Computed values

cubic DyThNi4(111) in F-43m, ISPIN = 1
functional: DFT (r2SCAN)
specific surface energy: 1.54 J/m²

monoclinic Rb3TmY2Se6 in C2/m
functional: r2SCAN+rVV10
effective mass of electrons: 0.53 m₀

LaPdZn2 in Cmcm
functional: DFT (r2SCAN)
ε′(633 nm): -0.69
ε2 at 633 nm: 23

hexagonal Co5Al in P-62m, (0001) plane strained biaxially by +1%
functional: EAM (force field)
mean atomic volume: 11.0 Å³/atom

tetragonal FeNi14Si in P4/mmm, V_{Ni}^{0} (site 1 of 5), 32-atom host supercell
functional: optPBE-vdW
mean density of states in a window of roughly ±0.4 eV centred on EF: 1.252 states/eV per atom
spin polarization near EF: -42.41 %
net μ_spin per cell: 17.25 Bohr magnetons
maximum local spin moment: 2.668 Bohr magnetons

monoclinic Na2Sb4O7 in C2/c
functional: DFT (r2SCAN)
valence-band separation Ev1 − Ev2: 0.02 eV

rhombohedral Zr3TaSe8 in R-3m
functional: r2SCAN+rVV10
density of states at the Fermi level: 0.34 per eV per atom

tetragonal ordered Mg0.2Hg0.8S0.2Te0.8 in I-4m2, (001) plane strained biaxially by -0.75%
functional: MACE-MPA-0 (machine-learned potential)
lowest zone-center optical phonon frequency (negative if imaginary): 20.94 cm^-1

alpha-Al2O3 in R-3c, N on O's site next to Si on Al's site
functional: DFT (r2SCAN)
(+3/+2) CTL above the VBM: -0.13 eV
(+2/+1) CTL above the VBM: -0.18 eV
(+1/0) CTL above the VBM: 1.52 eV
(0/-2) CTL above the VBM: 6.54 eV

monoclinic HfZrSeS5 in Pm
functional: r2SCAN+rVV10 and r2SCAN
frequency of the strongest IR mode: 239 cm^-1
integrated intensity of the strongest infrared absorption band: 593 km/mol
total IR intensity: 1856 km/mol
highest LO frequency of the IR-active modes: 531 cm^-1

Sr2ScPd3Sn4 in P-4m2
functional: DFT (r2SCAN)
remark: metallic, and in good metals electrons carry most of the heat
B/G: 3.33
longitudinal sound velocity: 3.81 km/s
shear wave velocity: 1.76 km/s
average speed of sound: 1.99 km/s
TD: 204 K
minimum lattice thermal conductivity κ_min: 0.49 W m-1 K-1

tetragonal BiO2 in P4_2/mnm
functional: DFT (r2SCAN)
occupation n_6s per Bi atom: 1.5
DOS-weighted average of E − EF over occupied Bi 6s states: -9.16 eV
occupation n_6p per Bi atom: 1.2
DOS-weighted average of E − EF over occupied Bi 6p states: -4.89 eV
occupation n_2p per O atom: 4.9
DOS-weighted average of E − EF over occupied O 2p states: -3.41 eV

Cs3Rb2CeF9 in P-3m1
functional: DFT (r2SCAN)
mean Bader charge on cesium atoms: 0.91 e
mean Bader charge on rubidium atoms: 0.89 e
mean Bader charge on cerium atoms: 2.61 e
mean Bader charge on fluorine atoms: -0.79 e

tetragonal Y2AgGa9 in P4/mmm
functional: DFT (r2SCAN)
mean atomic volume: 18.6 Å³/atom

hexagonal Mg3CuGa3Ge2 in P-62m
functional: DFT (r2SCAN)
free-carrier plasma energy without interband screening: 5.32 eV
unscreened plasma energy (minimum over polarisation directions): 5.06 eV
position of the lowest plasmon resonance: 14.85 eV
plasmonic figure of merit −ε′/ε″ at 633 nm: 0.13
αs (opaque sample): 34 %
T_vis of a 10 nm film: 9 %

Sc12Ni6Pt in Im-3
functional: DFT (r2SCAN)
magnetization: 0.13 T
spin polarisation P(EF): -41 %

Ge(100) covered by PdSb
functional: DFT (r2SCAN)
interfacial energy: 0.65 J/m²

InGa3N4 in R3m
functional: hybrid DFT (HSE06)
computed lowest direct bandgap: 1.747 eV
experiment: In0.25Ga0.75N (alloy, wurtzite, P63mc): band gap 2.71 eV (film, spectroscopic ellipsometry)

YF3(101) deposited on BiI3(0001)
functional: r2SCAN+rVV10 with HSE06 band edges
barrier height for holes going from YF3 to BiI3: -4.25 eV
barrier height for electrons going from BiI3 to YF3: 4.06 eV

tetragonal WZnAl2(100) in I-4m2, 3.7 Å thick
functional: DFT-PBEsol
mean density of states in a window of roughly ±0.2 eV centred on EF: 0.759 states/eV per atom

monoclinic C10H16MnO9S in P2_1
functional: r2SCAN+rVV10 shifted to the HSE06 gap
photon energy hν at the 1 per micron onset of direct absorption: 5.03 eV
computed blueshift of the absorption onset from the bandgap: 0.62 eV
photon energy hν at the 10 per micron onset of direct absorption: 5.15 eV
linear absorption coefficient (direct transitions, 589 nm): 0.00 per μm
ideal solar cell efficiency η (thickness L = 0.5 μm, direct absorption): 0.0 %

herzenbergite (SnS), +2% uniaxial deformation along [001]
functional: optPBE-vdW
strain-induced change in total energy: 0.478 meV per atom
uniaxial normal stress (compression negative): 0.299 GPa

tetragonal Sr2FeSnO6 in P4/mmm
functional: r2SCAN+U
density of states at the Fermi level: 0.14 per eV per atom

Sr2CoGe2O7 in P-421m
functional: r2SCAN+U
one-dimensional r.m.s. amplitude of vibration of strontium atoms at 0 K: 0.044 angstrom
one-dimensional r.m.s. amplitude of vibration of cobalt atoms at 0 K: 0.043 angstrom
one-dimensional r.m.s. amplitude of vibration of germanium atoms at 0 K: 0.038 angstrom
one-dimensional r.m.s. amplitude of vibration of oxygen atoms at 0 K: 0.063 angstrom

CaAg2SiSe4 in I222, Sr on Ag's site
functional: hybrid DFT (HSE06)
remark: further charges may be stable
(+1/0) CTL above the VBM: 0.79 eV
(+1/0) CTL below the CBM: 0.01 eV

rhombohedral Y3CoNi8 in R-3m
functional: DFT (r2SCAN)
remark: metallic, and in good metals electrons carry most of the heat
B/G: 2.63
longitudinal sound velocity: 5.16 km/s
shear wave velocity: 2.59 km/s
average speed of sound: 2.91 km/s
TD: 358 K
minimum lattice thermal conductivity κ_min: 0.98 W m-1 K-1

hexagonal CaCuAs(0001) in P6_3/mmc, terminated by a half-occupied layer of Ca, with CuAs beneath, from the bulk band edges
functional: DFT (r2SCAN)
remark: The ionisation energy lies outside the usual range, so it may be wrong
surface EA: 1.37 eV

La2Rh3GaSi4 in P-4m2
functional: DFT (r2SCAN)
spectral width of the hyperbolic regime: 0.00 eV
avg. Im ε_inter for λ from 800 to 2500 nm: 33

Pb7SnTe8 in Fm-3m
functional: r2SCAN+rVV10
mean atomic volume: 33.9 Å³/atom

trigonal CaAl2Ge2O8 in P-3
functional: DFT (r2SCAN)
occupation n_2p per O atom: 5.2
occupied O 2p band center relative to the valence band maximum: -2.22 eV

tetragonal YNi2Zn2 in I4/mmm
functional: DFT (r2SCAN)
elastic stiffness constant C11: 152 GPa
elastic stiffness constant C12: 72.6 GPa
elastic stiffness constant C13: 107 GPa
elastic stiffness constant C33: 152 GPa
elastic stiffness constant C44: 35.1 GPa
elastic stiffness constant C66: 39.7 GPa

monoclinic Co5Ni2 in C2/m
functional: DFT (r2SCAN)
unit-cell parameter a: 7.764 angstrom
b-axis lattice constant: 3.534 angstrom
c lattice constant: 5.502 angstrom
density: 9.167 g/cc
mean NN distance: 2.446 angstrom
angle between the a and c axes of the conventional cell: 98.62 deg